{"compound": "L21 ScAu2Al", "experiment": "Sommerfeld coefficient 10 mJ/(mol K²) (roughly, below about 0.9 K, from the heat capacity, on a polycrystal)", "method": "PBEsol with the coupling to phonons", "Sommerfeld coefficient [mJ/(mol K²)]": 10.46}
{"compound": "LuCu2Ga", "space_group": "Fm-3m", "method": "a learned potential, quasi-harmonic to first order, at constant pressure, on a structure that the potential relaxed and DFT didn't", "MLIP-predicted specific heat at constant pressure at 300 K [J/(mol K)]": 99.6}
{"compound": "Au", "space_group": "Fm-3m", "system": "at 6 GPa", "experiment": "Au (Fm-3m) at ambient pressure: linear thermal expansion coefficient 14.1 10⁻⁶/K (300 K), Grüneisen parameter 2.97, heat capacity 25.2 J/(mol K) (293 K, pure); Au (fcc, Fm-3m) at ambient pressure: standard entropy 47.4 J/(mol K) (298.15 K)", "method": "DFT-PBE", "coefficient of linear expansion at 300 K averaged over the three principal axes [ppm/°C]": 13.83, "Grüneisen coefficient at a temperature of 300 K": 3.056, "constant-pressure heat capacity (Cp) at 300 K [J/(mol K)]": 25.63, "entropy at 298.15 K [J/(mol K)]": 47.98}
{"compound": "AlIn2P2As", "space_group": "I-4m2, no. 119", "method": "DFT-PBEsol", "frequency of the lowest Γ-point optical mode (negative values denote imaginary frequencies) [cm-1]": 55.30, "coefficient of linear expansion at 300 K averaged over the three principal axes [ppm/°C]": 4.153, "Grüneisen coefficient at a temperature of 300 K": 0.562, "constant-pressure heat capacity (Cp) at 300 K [J/(mol K)]": 135.06, "entropy at 298.15 K [J/(mol K)]": 185.34}
{"compound": "full-Heusler ScPd2Sn", "method": "DFT-PBEsol", "frequency of the lowest Γ-point optical mode (negative values denote imaginary frequencies) [cm-1]": 79.84, "coefficient of linear expansion at 300 K averaged over the three principal axes [ppm/°C]": 15.08, "Grüneisen coefficient at a temperature of 300 K": 2.723, "constant-pressure heat capacity (Cp) at 300 K [J/(mol K)]": 101.08, "entropy at 298.15 K [J/(mol K)]": 167.08}
{"compound": "ordered Hf0.75Zr0.25C", "space_group": "Pm-3m, no. 221", "method": "DFT-PBEsol", "coefficient of linear expansion at 300 K averaged over the three principal axes [ppm/°C]": 5.366, "Grüneisen coefficient at a temperature of 300 K": 1.596, "constant-pressure heat capacity (Cp) at 300 K [J/(mol K)]": 37.86, "entropy at 298.15 K [J/(mol K)]": 37.28}
{"compound": "SrGa4", "space_group": "Fmmm, no. 69", "method": "DFT-PBEsol", "coefficient of linear expansion at 300 K averaged over the three principal axes [ppm/°C]": 18.73, "Grüneisen coefficient at a temperature of 300 K": 1.635, "constant-pressure heat capacity (Cp) at 300 K [J/(mol K)]": 124.40, "entropy at 298.15 K [J/(mol K)]": 196.50}
{"compound": "CsHg2I5", "space_group": "R3, no. 146", "system": "element: Cs", "method": "a learned potential, harmonic, on a structure that the potential relaxed and DFT didn't", "upper-to-lower edge frequency ratio of the lowest phonon band gap (machine-learning potential, 1 if no gap)": 1.68, "vibrational zero-point energy calculated with a machine learning force field [meV per atom]": 11.9, "vibrational entropy at 298 K from a machine-learning potential [J/(mol K)]": 491.2, "MLIP-predicted mean cesium phonon frequency [cm-1]": 27, "√⟨u²⟩ per Cartesian direction for Cs at T = 298 K (machine-learned force field) [angstrom]": 0.319}
{"compound": "ScNi4H4", "space_group": "I4/m, no. 87", "method": "PET-OMAD, quasi-harmonic to first order, at constant pressure (on a structure that the potential relaxed and DFT didn't)", "MLIP-predicted specific heat at constant pressure at 300 K [J/(mol K)]": 156.6}
{"compound": "LiAgF3", "space_group": "Pca2_1, no. 29", "method": "PET-OMat, harmonic, at constant volume, on a structure that the potential relaxed and DFT didn't", "harmonic vibrational heat capacity at T = 298 K using a machine-learning force field (MLFF) [J/(mol K)]": 110.0}
{"compound": "KSnBi", "space_group": "P63mc", "method": "DFT-PBEsol", "entropy at 298.15 K [J/(mol K)]": 152.04}
{"compound": "LiZr2N3", "space_group": "C2/m, no. 12", "method": "PBEsol, harmonic", "top-to-bottom frequency ratio of the lowest-lying gap in the PBEsol phonon spectrum (1 when there is no gap)": 1, "zero-point vibrational energy calculated with PBEsol [meV per atom]": 65.5, "phonon entropy at 298 K calculated with the PBEsol functional [J/(mol K)]": 108.6, "harmonic lattice specific heat at 298 K computed with the PBEsol functional [J/(mol K)]": 115.8}
{"compound": "ScCu2Si2", "space_group": "I4/mmm, no. 139", "method": "DFT-PBEsol", "frequency of the lowest Γ-point optical mode (negative values denote imaginary frequencies) [cm-1]": 139.7, "coefficient of linear expansion at 300 K averaged over the three principal axes [ppm/°C]": 11.25, "Grüneisen coefficient at a temperature of 300 K": 1.729, "constant-pressure heat capacity (Cp) at 300 K [J/(mol K)]": 113.15, "entropy at 298.15 K [J/(mol K)]": 132.35}
{"compound": "Li3Al3Se4S2", "space_group": "Pna2_1, no. 33", "method": "a learned potential, harmonic, on a structure that the potential relaxed and DFT didn't", "upper-to-lower edge frequency ratio of the lowest phonon band gap (machine-learning potential, 1 if no gap)": 1.11, "vibrational zero-point energy calculated with a machine learning force field [meV per atom]": 47.5, "vibrational entropy at 298 K from a machine-learning potential [J/(mol K)]": 317}
{"compound": "ordered AlSb0.5As0.5", "space_group": "P-4m2, no. 115", "method": "DFT-PBE", "coefficient of linear expansion at 300 K averaged over the three principal axes [ppm/°C]": 5.131, "Grüneisen coefficient at a temperature of 300 K": 0.624, "constant-pressure heat capacity (Cp) at 300 K [J/(mol K)]": 45.32, "entropy at 298.15 K [J/(mol K)]": 61.50}
{"compound": "BaBiO2Cl", "space_group": "Cmcm, no. 63", "method": "r2SCAN, quasi-harmonic to first order, at constant pressure", "r2SCAN isobaric heat capacity at 300 K [J/(mol K)]": 113.5}